Simulation summary

[r2SCAN+rVV10] RaSn(BO3)2 in R-3, rhombohedral: volume = 13.2 Å3/atom
[PBEsol, at 300 K with vibrations] Li11Sr2N5 in Cmmm, orthorhombic: mean atomic volume at T = 300 K from the PBEsol functional with lattice vibrations = 13.30 Å3/atom
[r2SCAN] Fe3Cl8 in P1, triclinic: ρ = 2.78 g/cm³, E_hull (compound itself excluded from the hull) = 14 meV/atom, cohesive energy = 3.30 eV atom⁻¹
[r2SCAN+U] rhombohedral double perovskite Sr2CrOsO6: ρ = 7.16 g/cm³
[HSE06] K3AlH6 in P21/c, monoclinic: computed E_g (direct) = 4.09 eV
[r2SCAN] LiTiB4 in P6/mmm: volume = 8.9 Å3/atom
[r2SCAN] SrRu2P2 in I4/mmm, tetragonal: ρ = 6.36 g/cm³, E_hull (compound itself excluded from the hull) = -220 meV/atom, cohesive energy = 5.27 eV atom⁻¹, DOS(E_F) = 0.31 per eV per atom
[PET-OMat-S (machine-learned potential)] chalcopyrite-type LiPN2, under 15 GPa: volume = 8.6 Å3/atom [experiment: LiPN2 (I-42d) at ambient pressure: volume 9.31 Å³/atom (diffraction)]
[PBE] Ta2B in P-3m1, on the lattice of Ta2C: density of states N(E) averaged over approximately E_F ± 0.2 eV = 0.663 states/eV per atom, average Fermi velocity = 4.171 10⁵ m/s
[r2SCAN+rVV10] Ac2O2Te in Amm2, orthorhombic: DOS effective mass of electrons m_de = 2.70 m_0, m*_e along the lightest axis = 0.73 m_0, effective electron mass m_n* in the direction of largest mass = 3.74 m_0, splitting between the lowest and next conduction bands at the conduction band minimum = 0.88 eV, hole DOS mass = 2.50 m_0, lowest hole effective mass in any crystal direction = 0.25 m_0
[r2SCAN+U] RbCo2F7 in P2/c: magnetic moment per atom = 0.00 μB per atom
[PBE] Ir4Cu2B3 in Amm2: bulk modulus B_0 = 244 GPa
[r2SCAN+rVV10] Na2SbBr4 in I4/mmm, tetragonal: minimum plasma energy over polarizations = 0.11 eV, solar absorptance α_s (flat surface) = 45 %, Q_LSP (−ε′/ε″) at 633 nm = 1.05, reflectivity at 633 nm = 65 %
[r2SCAN] LiSrH2F in P4mm: magnetic moment per atom = 0.00 μB per atom
[PBEsol+SOC] TaSnPtS6 in P3m1: density of states N(E) averaged over approximately E_F ± 0.2 eV = 0.238 states/eV per atom
[r2SCAN+rVV10] K2PtCl6-type Rb2HfCl6: volume = 28.0 Å3/atom
[PBE] B2 ScRu in Pm-3m, +1% biaxial strain in the (001) plane: volume = 16.8 Å3/atom [experiment: unstrained ScRu (Pm-3m): volume 16.43 Å³/atom (diffraction)]
[r2SCAN] MgBeIn2Te5 in P1, triclinic: ρ = 5.03 g/cm³, E_hull (compound itself excluded from the hull) = 30 meV/atom
[r2SCAN] LiTi2TcIn2 in P4/mmm, tetragonal: ρ = 6.87 g/cm³, E_hull (compound itself excluded from the hull) = 35 meV/atom, cohesive energy = 4.07 eV atom⁻¹, DOS(E_F) = 0.53 per eV per atom
[DD-r2SCANH with spin-orbit coupling] CsNaAs2O6 in P1, triclinic: DD-r²SCANH E_g(min. direct) − E_g(fundamental) = 0.14 eV
[r2SCAN] SrGaGe in P63mc: volume = 25.0 Å3/atom
[MACE-MPA-0 (machine-learned potential)] RuAg in R-3m, rhombohedral: lowest Γ-point phonon frequency excluding acoustic modes (imaginary reported as negative) = 89.12 cm⁻¹
[SevenNet-l3i5 (machine-learned potential)] LaNiAl2 in Cmmm, orthorhombic, -0.75% (001) biaxial strain: strain energy = 0.893 meV/atom, average in-plane normal stress (+ tensile, − compressive) = -0.935 GPa
[r2SCAN] GaInSb2 in C222, orthorhombic: heat of formation = 0.02 eV atom⁻¹
[r2SCAN+U] AgUF6 in Ia-3: volume = 15.7 Å3/atom
[r2SCAN] alpha-NiS in P63/mmc: resistivity ρ at 300 K = 42.2 micro-ohm cm
[PBE] Heusler ScPd2Sn in Fm-3m: ρ = 8.74 g/cm³, cohesive energy = 4.54 eV atom⁻¹, DOS(E_F) = 0.47 per eV per atom
[rev-vdW-DF2] SnGeSe2 in Pmn21, orthorhombic: m_h* (harmonic average over directions) = 0.228 m_0
[r2SCAN+rVV10] PbGd4O4Br in P42/mmc: maximum on-site magnetic moment = 6.84 μB, μ_0M_s = 0.01 T, absolute spin polarisation at the Fermi level = 5 %, ferromagnetic stabilization energy relative to the lowest competing magnetic order = -9 meV per magnetic atom
[rev-vdW-DF2] Ge2BrCl7 in R3m, rhombohedral: volume = 30.6 Å3/atom
[PET-OMat, by heating in classical dynamics] CsRuO3 in P-6m2, hexagonal, temperature: 800: transition temperature T_tr for the first symmetry change of the mean structure (uMLIP molecular dynamics) = 175 K
[r2SCAN+U] CoCrO3 in R-3, rhombohedral: maximum on-site magnetic moment = 2.36 μB, μ_0M_s = 0.00 T, ferromagnetic stabilization energy relative to the lowest competing magnetic order = -49 meV per magnetic atom